Computed values

DFT-r2SCAN gives NaCa3CoO6 (C2) a V/N of 13.4 Å3/atom.

In experiments on K3As (P63/mmc), the volume is 36.99 Å³/atom (diffraction). r2SCAN+rVV10 predicts that K3As (P63/mmc) has a V/N of 36.4 Å3/atom.

r2SCAN shifted to the HSE06 gap with spin–orbit coupling predicts that tetragonal Cs$_{2}$CaCdBi$_{2}$ (P$\bar{4}$m2) has a refractive index in the long-wavelength limit of 3.21, an ion-clamped dielectric constant of 10.3, an index of refraction at 589 nm of 3.31, an optical birefringence (λ → ∞) of 0.332, a birefringence at a wavelength of 589 nm of 0.094 and a direct-transition absorption onset at α = 1 × 10⁴ cm⁻¹ of 0.56 eV.

r2SCAN with spin–orbit coupling gives free holes in monoclinic Bi$_{3}$CuS$_{5}$ (C2/m) (remark: The undoped crystal's own electrons and holes change the coefficient by 10 μV/K or more up to 10¹⁹ per cm³ at 300 K, up to 10²⁰ at 600 K and up to 10²⁰ at 900 K, and the second set's often at heavier doping and lower temperature too. Those values, of which some even have their sign reversed, hang on the gap, and on giving electrons and holes the same relaxation time. r2SCAN usually makes a gap too narrow. HSE06 gives these bands a gap of 0.38 eV) a maximum PF/τ at 300 K of 14 ×10¹⁰ W/(m K² s), a maximum PF/τ at 600 K of 27 ×10¹⁰ W/(m K² s) and a maximum PF/τ at 900 K of 29 ×10¹⁰ W/(m K² s).